Computed values

At the r2SCAN meta-GGA level, tetragonal ordered Ta₀.₅Nb₀.₅Mo (space group P4/mmm, No. 123) shows a single-crystal elastic constant C11 of 331 GPa, a single-crystal elastic constant C12 of 217 GPa, a single-crystal elastic constant C13 of 154 GPa, a single-crystal elastic constant C33 of 396 GPa, a single-crystal elastic constant C44 of 59.6 GPa and a single-crystal elastic constant C66 of 120 GPa. At the r²SCAN+rVV10 level, trigonal ordered MoTe₀.₅S₁.₅ (space group P3m1, No. 156) shows a r2SCAN-BTE phonon thermal conductivity at room temperature, maximised over all directions of 58.60 W/mK. According to DFT-LDA, monoclinic Pb₄Te₄SeS (space group P2/m, No. 10) has a ΔH_f of -0.23 eV/atom. According to r2SCAN meta-GGA, double perovskite tricalcium tungstate has a mass density of 5.18 g cm⁻³, a ΔE vs. competing phases of 9 meV atom⁻¹ and an E_coh per atom of 6.18 eV/atom. According to r2SCAN meta-GGA, cubic cesium vanadium nitride CsVN₂ (space group Fd3̄m, No. 227) (T/K = 600) has a median phonon MFP for thermal transport of 2.2 nm, a median velocity of the phonons responsible for heat conduction of 5.0 km/s and a τ_median of heat-conducting phonons of 0.39 ps. At the r²SCAN with HSE06 band edges level, C_O in thortveitite-type magnesium pyrophosphate (direct coordinates 0 0 0.5, Wyckoff symbol 2c) shows a ZPL (h⁺ capture at q = -2) of 4.47 eV, an E_rel (h⁺ capture at q = -2) of 1.41 eV, an average phonon energy for hole capture in charge state -2 of 81 meV, a Huang–Rhys factor S (lower bound, hole capture, q = -2) of 17.4, a classical activation energy for non-radiative capture of a hole by the defect with charge -2 of 1.65 eV and a luminescence peak if a centre of charge -2 captures a hole radiatively of 3.06 eV. According to SCAN, trigonal intermetallic Sc₃Pt₂ (space group P3̄m1, No. 164) has a DOS within ~0.2 eV of E_F of 0.496 states/eV per atom. According to r²SCAN shifted to the HSE06 gap, monoclinic Li₂PuSbSe₄ (space group P2/m, No. 10) has a computed optical absorption onset relative to E_g of 0.49 eV, a direct absorption edge (α = 10 μm⁻¹) of 2.74 eV, a direct optical absorption coefficient α at λ = 589 nm of 1.5 per μm and an ideal solar cell efficiency for a 0.5 μm thick absorber with direct absorption only of 18.4 %. According to r2SCAN meta-GGA, hexagonal intermetallic YCo₃Ni₂ (space group P6/mmm, No. 191) has a ΔH_f of -0.14 eV/atom. At the r²SCAN with HSE06 band edges level, Hᵢ in triclinic yttrium bismuth oxide Y₃BiO₇ (space group P1̄, No. 2) (equilibrated with the crystal's decomposition phases) (remark: further charges may be stable) shows a defect formation energy at mid-gap of 0.35 eV. According to r²SCAN+rVV10 and r²SCAN, monoclinic platinum chromium oxide PtCr₂O₈ (space group C2/m, No. 12) has a frequency ω of the strongest infrared-active mode of 753 cm⁻¹, an intensity of the strongest IR band of 5638 km/mol, a sum of infrared (IR) band intensities of 10752 km/mol and a highest polar longitudinal optical phonon frequency of 1096 cm⁻¹. According to r2SCAN meta-GGA, monoclinic Cs₃RbTl₂In₂Te₄ (space group Pm, No. 6) has a direction-averaged hole mass m_h (harmonic mean) of 0.981 m_0, a highest zone-center phonon frequency of the computed cell of 124.6 cm⁻¹ and an alloy formation enthalpy from the Pm parent compounds Cs₂TlInTe₂ and Rb₂TlInTe₂ of -1.676 meV atom⁻¹. At the r²SCAN+rVV10 level, amorphous Si64C29N7 at 2.428 g/cm³ (remark: a learned potential made the glass) shows an elastic modulus of 161.144 GPa, an average bond length d_avg of 2.050 Å, a per-atom formation energy of 0.136 eV/atom and a P of -6.405 GPa. At the r2SCAN meta-GGA level, orthorhombic zirconium selenide ZrSe (space group Pnma, No. 62) shows an Im ε_inter at ħω = 0.5 eV of 26, an Im ε_inter at ħω = 0.75 eV of 25, an Im ε_inter at ħω = 1 eV of 29, an Im ε_inter at ħω = 1.25 eV of 25, an Im ε_inter at ħω = 1.5 eV of 20 and an Im ε_inter at ħω = 2 eV of 15. At the r²SCAN+U level, triclinic CoAm₂(SO₄)₂(TeO₃)₂ (space group P1̄, No. 2) shows a n(O 2p) per atom summed over filled states of 4.9 and a normalized first moment of the occupied O 2p projected density of states about the VBM of -4.34 eV. At the r2SCAN meta-GGA level, ytterbium orthoaluminate perovskite shows an energy separation to the next valence band of the same spin of 0.00 eV and a ΔE to VB top of opposite spin of 0.37 eV. According to GGA-PBEsol, Au_Pd× (site 2 of 4) in tetragonal intermetallic CrPd₉Au₂ (space group P4/mmm, No. 123) (supercell size: 24 atoms) (remark: not the ground state) has a DOS within ~0.4 eV of E_F of 1.166 states/eV per atom, a degree of spin polarisation around E_F of 21.26 % and a maximum local spin moment of 2.609 μ_B. According to r²SCAN+rVV10, trigonal VMo₂Se₂S₄ (space group P3m1, No. 156) has a rate of change of the band gap with pressure of -78.5 meV/GPa, a computed dE_g/d ln V of 2.70 eV, a computed rate of change of the minimum vertical gap with the natural logarithm of volume of -0.89 eV, a d(log moment)/d(log volume) of 0.38 and a bulk modulus under hydrostatic loading of 34.4 GPa. According to r²SCAN and r²SCAN+rVV10, Cd4Te3S (space group Pmm2) (remark: signs depend on the cell's orientation) has an electro-optical coefficient r42 of 4.95 pm/V, an electro-optical coefficient r23 of 4.60 pm/V, an electro-optical coefficient r51 of -4.46 pm/V, an electro-optical coefficient r13 of -4.45 pm/V and an electro-optical coefficient r33 of 0.10 pm/V. According to HSE06 hybrid DFT, Na4MnN3 (space group C2/c) has a computed E_gap of 3.00 eV. According to r2SCAN meta-GGA, TiFeP (space group Pnma) (remark: without LO-TO splitting) has a highest Γ-point phonon frequency of 409 cm⁻¹. According to r²SCAN+rVV10, monoclinic C₂H₈NO₆P (space group P2₁/c, No. 14) has a volume per atom of 8.4 Å³/atom. Experiment gives it a volume of 8.77 Å³/atom (diffraction). According to r²SCAN+rVV10, triclinic C₁₃H₇Cl₃O₂ (space group P1̄, No. 2) has an energy separation between the two highest valence bands of 0.08 eV. At the r²SCAN with HSE06 band edges level, a substitutional vanadium impurity at the Cd site in tetragonal cadmium beryllium sulfide CdBeS₂ (space group I4̄2d, No. 122) (at the allowed chemical potentials that minimize its formation energy) shows a defect formation energy at mid-gap of 1.16 eV. According to r2SCAN meta-GGA, tetragonal intermetallic Pt₃Ni (space group P4/mmm, No. 123) (+0.8% [001] uniaxial strain) has a volume per atom of 14.3 Å³/atom. According to r²SCAN+rVV10 with HSE06 band edges, Zn₂PN₃(100) [Cmc2₁] with a MoO₂(100) [P4₂/mnm] overlayer (remark: this method failed a lab check: a barrier's change between two metals on one substrate) has an electron injection barrier of 2.88 eV and a hole injection barrier of 1.33 eV. According to HSE06 hybrid DFT, Hᵢ in a-TeO₂ (site-averaged, E_F − E_VBM = 0, H₂ molecules as the reservoir) (remark: this method failed its lab check; a learned potential made the glass) has a ΔH_f of the defect, charge state +1 of -2.77 eV, a ΔH_f of the defect, charge state 0 of 0.30 eV and a ΔH_f of the defect, charge state -1 of 2.20 eV. According to r²SCAN+SOC, the (100) surface of Ti2TaW2Mo4 (space group C2/m) (12.7 Å film) has a DOS within ~0.2 eV of E_F of 0.849 states/eV per atom. According to r2SCAN meta-GGA, Th2W2O7 (space group Fd-3m) has a ΔH_f of -2.73 eV/atom. At the r2SCAN meta-GGA level, Cu₁₃CrGe₃S₁₆ colusite shows a magnetic moment per atom of 0.02 μ_B/atom. According to r2SCAN meta-GGA, tetragonal intermetallic CaNbRh₂ (space group P4/mmm, No. 123) has a wavelength at the reflectance minimum of 670 nm and a reflectivity at the dip of 47 %. At the HSE06 hybrid DFT level, orthorhombic AlB₁₂C₆N₁₀ (space group Amm2, No. 38) shows a computed E_gap of 1.76 eV.